Task: give the experimental result for HIO3 (P212121, Z = 4, diffraction).
Answer: cell volume 252.6 Å³

Q: What cell volume has been measured for Lu3InN (Pm-3m, Z = 1, experimental value quoted from earlier work)?
A: 101.9 Å³.

Task: give the experimental result for Ba2DySbO6 (Fm-3m, 40 atoms per cell, diffraction).
Answer: cell volume 599.3 Å³

Q: What cell volume has been measured for Li6CoO4 (P42/nmc, 22 atoms per cell, powder X-ray diffraction)?
A: 198.7 Å³.

Q: What cell volume has been measured for Na2Ge2Se5 (Cmcm, 72 atoms per cell, diffraction)?
A: 1992 Å³.

Task: give the experimental result for Sm (rhombohedral, Sm type, R-3m, 9 atoms per cell, hexagonal axes).
Answer: cell volume 297.9 Å³

Task: give the experimental result for GaP (zincblende, F-43m, Z = 4, X-ray powder diffraction).
Answer: cell volume 161.7 Å³

Q: What cell volume has been measured for C7H9O3 (P-1, 38 atoms per cell, 296 K, diffraction)?
A: 341.2 Å³.

Task: give the experimental result for K4TeP4H10O20 (C2/c, Z = 4, diffraction).
Answer: cell volume 1883 Å³

Q: What cell volume has been measured for CsZn4BP2O11 (P21/m, 38 atoms per cell, 296 K, diffraction)?
A: 560.1 Å³.

Task: give the experimental result for Ce2Pt2Cd (P4/mbm, Z = 2, X-ray diffraction).
Answer: cell volume 237.2 Å³

Task: give the experimental result for GdN (fcc, Fm-3m, 8 atoms per cell).
Answer: cell volume 122.8 Å³

Task: give the experimental result for FeCl3 (R-3, hexagonal axes, Z = 6, diffraction).
Answer: cell volume 554.9 Å³

Q: What cell volume has been measured for C14H18Cl2CsGe2I7N2 (Aem2, Z = 4, 150 K, diffraction)?
A: 3152 Å³.

Task: give the experimental result for Zn (hcp, P63/mmc, 2 atoms per cell).
Answer: cell volume 30.39 Å³

Q: What cell volume has been measured for GaSe (rhombohedral, 12 atoms per hexagonal cell, R3m, hexagonal axes, Z = 6, Se-rich, 52 to 53.5 at.% Se)?
A: 291.2 Å³.

Task: give the experimental result for AgGaTe2 (chalcopyrite, I-42d, Z = 4, 298 K).
Answer: cell volume 472.8 Å³

Task: give the experimental result for HoMnO3 (hexagonal, LuMnO3 type, P63cm, 30 atoms per cell, prepared at 1400 °C, air-quenched).
Answer: cell volume 371.8 Å³

Task: give the experimental result for La7Ni16 (I-42m, Z = 2, diffraction).
Answer: cell volume 784.9 Å³

Task: give the experimental result for BaTb2PdO5 (P4/mbm, 18 atoms per cell, diffraction).
Answer: cell volume 253.1 Å³

Task: give the experimental result for ZrO2 (cubic fluorite, Fm-3m, Z = 4).
Answer: cell volume 135.8 Å³

Q: What cell volume has been measured for CuH6C6S2O2 (P21/c, 68 atoms per cell, 100 K, diffraction)?
A: 812.7 Å³.

Q: What cell volume has been measured for RbTb2Ag3Te5 (Cmcm, Z = 4, 293 K, diffraction)?
A: 1333 Å³.

Q: What cell volume has been measured for AgTmTe2 (trigonal, CuScS2 type, P3m1, Z = 1)?
A: 111.3 Å³.